Calculated properties

Calculations on ordered Sn0.2Si0.8C (P3m1) (under uniaxial strain of +1% in the [0001] direction) with DFT-PBEsol yield a strain-induced change in total energy of 1.629 meV per atom and a σ_uniaxial (tensile > 0) of 4.650 GPa.
With r²SCAN+rVV10, we obtain for Br6Hg3Te2Zr (C2/m) (non-spin-polarized) a theoretical band gap of 2.44 eV.
Calculations on the Ca impurity in 400-nm-thick Ga21In15N36 with a doping concentration of 3 × 10¹⁶ cm⁻³ with HSE06 with charge correction, band edges from PBE+U shifted to HSE06 yield a trap energy measured from the top of the valence band of 0.4775 eV.
With r²SCAN+rVV10, we obtain for Cl6Na3W (P21/c) a maximal altermagnetic spin-splitting energy of 0.02 eV, an average AM spin splitting of 0.003 eV and a stabilization energy of the best altermagnetic state over the best non-altermagnetic state of 0.1 meV per magnetic atom.
With DFT-PBEsol, we obtain for NaN3 (R-3m) a CBM effective mass of 1.48 mₑ.
With PBEsol, we obtain for TiN: the TiN(001) surface with 1 C, 1 O and 2 H added, and 1 Ti removed, structure 786863 a ΔE vs. initial structure of 0.30 eV.
With G0W0 from r²SCAN, we obtain for IrRbS2 (R3m) (start: r²SCAN) a min. Eg^dir (G0W0, r2SCAN start) of 2.32 eV and a smallest vertical gap minus band gap by single-shot GW on r2SCAN orbitals of 0.13 eV.
Calculations on C2HfTa (P4/mmm) with DFT-PBEsol yield a second-order elastic constant C13 of 111.8 GPa, a second-order elastic constant C33 of 686.5 GPa, a second-order elastic constant C44 of 193.2 GPa, a Drude plasma energy ħω_p averaged over directions of 6.555 eV, an ωp (basal plane) of 6.402 eV and an intraband plasma frequency ωp (E ∥ c) of 6.851 eV.
With r²SCAN, of the electrons alone, at long wavelengths, we obtain for LiSbSr (Pnma) a birefringence of 0.049 and an index of refraction (n) of 2.922.
Calculations on KLaRuSi (P4/nmm) with r²SCAN+rVV10 yield a ΔHf of -0.56 eV per atom.
With DFT-PBE, we obtain for AgLaSb2 (P4/nmm) a volume of 26.9 A^3/atom.
With DFT-PBEsol, we obtain for shandite Ni3S2Sn2 (pressure: 15 GPa) a theoretical band gap of 0.00 eV. As measured, Ni3S2Sn2 (R-3m) at ambient pressure has a band gap of 0 eV (metallic, no gap).
Calculations on Nd3Sb5Zr (P63/mcm) (compare: mixture) with PBEsol against the same mixture yield an E(compound) − E(competing-phase mixture) in PBEsol of -4 meV per atom.
Calculations on a (10-10)-oriented F3Lu surface (P-3m1) (10.1 Å slab) with HSE06@PBE yield a theoretical band gap of 9.20 eV.
Calculations on Ti5Mn2N2 (I4/mmm) with DFT-r2SCAN yield a volume of 12.1 A^3/atom.
Calculations on ordered AlSb0.75As0.25 (P-43m) with DFT (LDA) yield a bulk modulus B0 of 60 GPa.
Calculations on GeMgN2 (R3m) (+0.75% biaxial strain parallel to (0001)) with DFT-PBEsol yield a vt (polycrystal) of 4.017 km s⁻¹ and a Debye temperature from elastic wave velocities of 580.0 K.
With DFT-r2SCAN, we obtain for F6Mn2V (P-31m) an energy relative to competing phases of 38 meV per atom.
Calculations on F6KV (R-3) with r²SCAN+rVV10 (remark: without LO-TO splitting) yield a maximum zone-center phonon frequency (no LO-TO splitting) of 675 cm-1.
Calculations on TaNbO4Cl2 (P21/m) with r²SCAN+rVV10 (remark: or more) yield a largest principal value of the conduction-band effective mass tensor of 50 mₑ.
Calculations on InKSe2 (P-4m2) with DFT-r2SCAN yield a lowest zone-centre optic mode frequency (negative when imaginary) of 38.40 cm-1.
With DFT-r2SCAN, we obtain for BeCNb2Re4 (Amm2) (non-spin-polarized) a shear modulus G of 157 GPa and an E-modulus of 402 GPa.
Calculations on delafossite AgInO2 (R-3m) (+1% biaxial strain parallel to (0001)) with CHGNet 0.3.0 (machine-learned potential) yield a strain-induced change in total energy of 1.529 meV per atom and a mean in-plane normal stress in the tension-positive convention of 1.625 GPa.
With a test of r²SCAN+U's magnetic order (no splitting calculated), we obtain for Li2Fe3NbO8 (Cc) a mean altermagnetic spin-splitting energy calculated with the HSE06 hybrid functional of 0.000 eV.